WZrSr2O6 (space group P-1, #2) by r2SCAN+U → linear pressure coefficient of E_g -2.3 meV/GPa, calculated V(dE_g/dV) 0.38 eV, calculated a_V (lowest direct gap) -0.46 eV, relative change in magnetic moment per unit volumetric strain, (dM/M)/(dV/V) 0.28, incompressibility K 165 GPa
ordered ZrIn0.8Ga0.2 (space group P4/mmm, #123) by r²SCAN → avg. Im ε_inter for λ from 800 to 2500 nm 22
Al4PtCo3 (space group Im-3m, #229) by EAM (force field) → highest phonon frequency at q = 0 for the cell used in the calculation 341.0 cm-1, excess enthalpy over a mechanical mixture of Pm-3m CoAl and Pm-3m PtAl 5.912 meV per atom
AlRhTiMg (space group F-43m, #216), hole carriers by HSE06 + SOC → Seebeck coefficient S at T = 300 K and doping concentration 1e+18 cm⁻³ 742 uV/K, Seebeck coefficient S at T = 300 K and doping concentration 1e+19 cm⁻³ 544 uV/K, Seebeck coefficient S at T = 300 K and doping concentration 1e+20 cm⁻³ 348 uV/K, Seebeck coefficient S at T = 300 K and doping concentration 1e+21 cm⁻³ 169 uV/K
IrNi5Fe2 (space group Pbam, #55) by r²SCAN → enthalpy of formation -0.13 eV atom⁻¹
Ni2YGeP (space group I4mm, #107) by r²SCAN → ε″ (interband, 0.5 eV) 37, ε″ (interband, 0.75 eV) 32, ε″ (interband, 1 eV) 21, ε″ (interband, 1.25 eV) 14, ε″ (interband, 1.5 eV) 13, ε″ (interband, 2 eV) 13
In4Au3 (space group C2/m, #12) by r²SCAN → hyperbolic spectral bandwidth Δ(ħω) 0.00 eV, avg. Im ε_inter for λ from 800 to 2500 nm 34
V2SnO7 (space group Pa-3, #205) by r²SCAN → VB1–VB2 splitting 0.00 eV
Ho2Be2SiO7 (space group P-421m), at 600 K by r²SCAN → median mean free path Λ of thermal energy carriers 38 nm, median v_g of heat-carrying phonons 3.5 km/s, median τ of heat-carrying phonons 9.5 ps
V2O5 (space group Pnma, #62), (100) facet, O-terminated, with VO2 beneath, from the bulk band edges by HSE → E_vac − E_CBM 5.57 eV [measured: V2O5 (Pmmn): surface electron affinity 6.46 eV]
HoAl2 (space group Fd-3m) by GGA-PBEsol (remark: not the ground state; doubtful: the cells may differ in a second way, such as a distortion that only some of them made, so their differences needn't come from the stated change) → net magnetic moment μ 1.19 μB/atom [measured: saturation moment per atom 2.973 μB (single crystal, 4 K, SQUID magnetometry)]
SnGa4Ba4Se12 (space group P-42_1c, #114) by GGA-PBE → cell volume per atom 30.3 Å^3/atom [measured: volume 28.69 Å³/atom (153 K, diffraction)]
SnHgCu2SeS3 (space group Cm, #8), H interstitial (H(i)) by HSE → trap level E_t − E_v (+/0) 0.62 eV, trap depth E_c − E_t (+/0) 0.00 eV
MnTe2S6 (space group C2/m, #12) by r2SCAN+rVV10 shifted to the HSE06 gap → calculated offset of the absorption onset above the band gap 0.32 eV, direct absorption onset at α = 10 μm⁻¹ 1.22 eV, α_dir(589 nm) 30 per μm, ideal solar conversion efficiency of a 0.5 micron thick PV cell without phonon-assisted absorption 2.6 %
ZnCo4Fe2Si (space group P4/mmm, #123), SL with (m, n) = (1, 1) by DFT-LDA → magneto-crystalline anisotropy energy (MAE) per volume (positive values favour an easy axis) -0.038 MJ/m³, element-resolved orbital moment for the most magnetic element 0.051 μB, Poisson's ratio (Voigt–Reuss–Hill average) 0.317, longitudinal wave velocity of the polycrystalline aggregate 6.617 km/s, transverse elastic wave velocity in the polycrystal 3.425 km/s, Θ_D (elastic) 521.6 K
Ga4CuPt3Ca2 (space group P-4m2, #115) by r²SCAN → density of states at the Fermi energy including spin-orbit interaction 0.46 per eV per atom